Task: estimate the HSE06 result for cubic spinel Al<sub>2</sub>ZnS<sub>4</sub>.
Answer: calculated E<sub>g</sub>^dir 3.46 eV and calculated band gap including spin-orbit coupling 3.41 eV
In experiments on it, the band gap is 3.42 eV (spinel).

Q: What does r²SCAN give for tetragonal Ag<sub>2</sub>LaSi<sub>2</sub>(100) surface [#139] (slab thickness = 4.3 Å)?
A: The average DOS within approximately ±0.2 eV of the Fermi level is 0.417 states/eV per atom.

Q: What does r2SCAN+rVV10 with HSE06 band edges give for Bi(0001) on top of Al<sub>2</sub>O<sub>3</sub>(11−20) (corundum structure)?
A: The n-SBH is 2.84 eV.

Task: estimate the r2SCAN+U shifted to the HSE06 gap result for rhombohedral Na<sub>2</sub>NiC<sub>2</sub>O<sub>6</sub> [#148].
Answer: real part of the refractive index at 589 nm with the electric field perpendicular to c 1.73 and c-axis refractive index at 589 nm 1.53

Task: estimate the r2SCAN+U result for orthorhombic PtCoO<sub>4</sub> [#43].
Answer: single-crystal elastic constant C11 230 GPa, single-crystal elastic constant C12 189 GPa, single-crystal elastic constant C13 94.3 GPa, single-crystal elastic constant C22 318 GPa, single-crystal elastic constant C23 141 GPa and single-crystal elastic constant C33 460 GPa

Task: estimate the GGA-PBEsol result for tetragonal Np<sub>2</sub>Se<sub>5</sub> [#137].
Answer: average volume per atom 21.5 A^3/atom
When Np2Se5 (P42/nmc) is measured, the volume is 22.57 Å³/atom (100 K, diffraction).

Task: estimate the r2SCAN+rVV10 result for rhombohedral MoTeS [#160].
Answer: bulk modulus 51 GPa

Q: What does r²SCAN give for monoclinic AgCu<sub>2</sub>Pd<sub>8</sub> [#12]?
A: The formation enthalpy is -0.04 eV per atom.